Calculated properties

r2SCAN+rVV10 gives α′-NaV2O5 an energy of formation of -2.6 eV/atom.
r2SCAN+U gives LiNiO2 (C2/m) a net moment of 0.2 μB/atom.
HSE06@PBE gives the (010) surface of SnSiO4 (Cmmm) (12.8 Å film) a theoretical smallest direct gap of 3.545 eV.
r2SCAN+rVV10 gives ordered Ba0.5Sr0.5O (No. 166) a volume of 19 Å³/atom.
GGA-PBEsol gives BeZnSeTe (P3m1) (-1.5% biaxial strain in the (0001) plane) a volume of 22 Å³/atom.
SevenNet-l3i5 (machine-learned potential) predicts that Cu3La2AlO6 (C2/m) (remark: doubtful: the cell and its end members may not have kept one structure) has an energy of mixing from CuAlO2 and CuLaO2 in the R-3m structure of 114.4 meV/atom.
PW91 gives PdAuSnSb (No. 156) a density of states within about 0.2 eV of the Fermi level of 0.415 states/eV per atom and a mean Fermi velocity of 8.489 10⁵ m/s.
GGA-PBEsol predicts that rhombohedral CsGeCl3 (R3m) has a least principal strain coefficient in a field along the polar axis of 12.4 pC/N, a largest coupling of a shear thickness vibration of 10.8 %, a largest transverse coefficient e31,f of a clamped film of 0.29 C/m² and a largest harvesting figure e31,f²/ε of 0.5 GPa.
HSE06 with charge correction, band edges from PBE+U corrected to HSE06 gives Ca in 400 nm of Ga20In16N36, doped to 3e16 cm⁻³ a level above the valence edge of 0.4818 eV.
time-dependent LDA gives LiICl6 (No. 148) a main peak of electron energy loss by TDDFT of 20.7 eV.
r²SCAN predicts that LaRhGe (No. 62) has a lowest plasma frequency of any direction of 1.36 eV, a highest plasma frequency of any direction of 1.79 eV, a root-mean-square Fermi velocity of 2.77 10⁵ m/s, a resistivity times mean free path of 60.9 10⁻¹⁶ Ω m², a resistivity times mean free path, along the best axis of 50.6 10⁻¹⁶ Ω m² and a resistivity times mean free path, along the worst axis of 83.5 10⁻¹⁶ Ω m².
r²SCAN predicts that TiTa2O6 (No. 136) has an energy of formation of -3.0 eV/atom.
r²SCAN gives Ti2VB6 (No. 166) a theoretical band gap of 0.0 eV.
r²SCAN predicts that K3NbS4 (No. 217) has a density of 2.41 g/cm³, an energy above competing phases of 34 meV/atom and a cohesive energy of 4.03 eV/atom.
GGA-PBE predicts that In at the Si position (site 2 of 3) in ordered Ge0.7Si0.3 (No. 8) (1 in 9) has a theoretical gap between filled and empty levels of 0.000 eV.
r²SCAN predicts that IrCu (No. 187) has a density of states within about 0.2 eV of the Fermi level of 1.134 states/eV per atom, a mean Fermi velocity of 3.093 10⁵ m/s, a shear modulus (Hill average) of 93.70 GPa, a Young's modulus (Hill average) of 250.8 GPa, an elastic constant C11 of 457.2 GPa and an elastic constant C12 of 213.4 GPa.
r2SCAN+U gives FeScO3 (Pnma) an energy of formation of -2.8 eV/atom.
r2SCAN+rVV10 predicts that BN (F-43m) has an energy relative to the wurtzite structure of -19.53 meV/atom.
r2SCAN+rVV10 predicts that AgAl2Te3Br (No. 8) has a volume of 32 Å³/atom.
r²SCAN gives CuBr (No. 225) a volume of 19 Å³/atom. When CuBr (F-43m) is measured, the volume is 23.09 Å³/atom (diffraction).
HSE06 predicts that Bi2PoSe2 (No. 166) has a theoretical least direct gap of 0.83 eV.
vdW-DF3-opt2 gives GeAs2Te4 (No. 160) a density of 6.24 g/cm³ and an energy above competing phases of 2 meV/atom. Measurements on GeAs2Te4 (trigonal, R-3m) find a density of 6.26 g/cm³ (X-ray density).
GGA-PBEsol gives PtCu (No. 194) a volume of 15 Å³/atom.
rigid-ion Morse (force field) predicts that SnSi2O6 (No. 21) has a lowest optical phonon at the zone centre (negative if imaginary) of -57.94 cm⁻¹.